First-principles data

| crystal | symmetry | system | theory | remark | result | experimental value |
|---|---|---|---|---|---|---|
| Ag$_{3}$CuMg$_{4}$Sb$_{4}$ | P-43m, no. 215 | - | LDA | - | volume 21 Å³ per atom | - |
| CuAu2Zn | P4/mmm | - | r²SCAN | - | DOS(E$_{F}$) 0.29 per eV per atom | - |
| Al$_{2}$RhRu (331) | Fm-3m, no. 225 | - | GGA-PBEsol | - | surface energy per unit area 2.8 J/m2 | - |
| B$_{3}$CdKO$_{6}$ | C2/c, no. 15 | - | r²SCAN | - | stiffness matrix element C$_{11}$ 93.6 GPa; stiffness matrix element C$_{12}$ 51.1 GPa; stiffness matrix element C$_{13}$ 27.0 GPa; stiffness matrix element C$_{22}$ 98.2 GPa; stiffness matrix element C$_{23}$ 26.7 GPa; stiffness matrix element C$_{33}$ 47.3 GPa | - |
| BaIn$_{2}$La$_{2}$Se$_{7}$ | Pbam, no. 55 | - | r2SCAN+rVV10 | - | density-of-states mass of conduction electrons 0.20 m₀; electron effective density of states (Nc) at room temperature 2.2e+18 cm⁻³; energy difference between the first and second conduction bands 0.31 eV; m$_{h}$* 0.58 m₀; m*$_{DOS}$,h 0.74 m₀; effective valence band density of states (300 K) 1.6e+19 cm⁻³ | - |
| MnCdNi2 | I4/mmm | - | GGA-PBEsol | - | volume 13 Å³ per atom | - |
| Ru$_{2}$TaY | Fm-3m, no. 225 | - | r²SCAN | - | ε$_{1}$ at 633 nm -0.18; imaginary permittivity ε″ at 633 nm 20 | - |
| CH$_{3}$Cl | P2$_{1}$/c, no. 14 | - | rev-vdW-DF2 | doubtful: the cells may differ in a second way, such as a distortion that only some of them made, so their differences needn't come from the stated change | minimum optical phonon frequency ω$_{min}$ at the Γ point (imaginary modes negative) -81.86 cm⁻¹ | - |
| GaLiSSe | I2$_{1}$2$_{1}$2$_{1}$, no. 24 | -3% (010) biaxial strain, out-of-plane dimension fixed | r²SCAN | - | minimum optical phonon frequency ω$_{min}$ at the Γ point (imaginary modes negative) 88.36 cm⁻¹ | - |
| Ga$_{2}$MgS$_{3}$Se | P1, no. 1 | - | r²SCAN | without LO-TO splitting | highest-frequency Γ mode without LO–TO splitting 360 cm⁻¹ | - |
| MoTaFeO6 | P42nm, tetragonal | - | r2SCAN+U | - | average iron spin moment with its induced spin polarisation included 4 μB; average molybdenum spin moment with its induced spin polarisation included 1 μB | - |
| K4PaPu3O12 | I4/mmm | - | r²SCAN | - | density-of-states mass of conduction electrons 3.1 m₀; electron effective density of states (Nc) at room temperature 1.4e+20 cm⁻³; energy offset of the next same-spin conduction band 0.00 eV; energy offset to the CBM of the other spin channel 0.66 eV; m$_{h}$* 49 m₀; m*$_{DOS}$,h 22 m₀ | - |
| Al$_{2}$Ga$_{3}$N$_{4}$Sb | R3m, no. 160 | - | SevenNet-l3i5 (machine-learned potential) | - | single-crystal elastic constant C44 17.63 GPa; Voigt-Reuss-Hill Poisson ratio ν$_{VRH}$ 0.334; polycrystalline P-wave velocity 5.459 km/s; transverse acoustic velocity v$_{T}$ in polycrystalline form 2.728 km/s; Debye temperature derived from elastic moduli 380.6 K | - |
| Al$_{3}$Co$_{2}$Ni (11-20) | P3m1, no. 156 | film thickness 8.1 Å | HISS | - | D(E) averaged from about 0.2 eV below to about 0.2 eV above E$_{F}$ 0.270 states/eV per atom; spin polarization near the Fermi level 24.96 %; largest atomic spin magnetic moment 1.945 μB | - |
| FeGa | P4/mmm, no. 123 | - | r²SCAN | - | volume 13 Å³ per atom | FeGa (R-3m): volume 13.33 Å³/atom (diffraction) |
| Hf$_{2}$NiV | P4/mmm, no. 123 | - | r²SCAN | - | electronic density of states N(E$_{F}$) with SO coupling 0.93 per eV per atom; cohesive energy including spin-orbit coupling 5.53 eV/atom | - |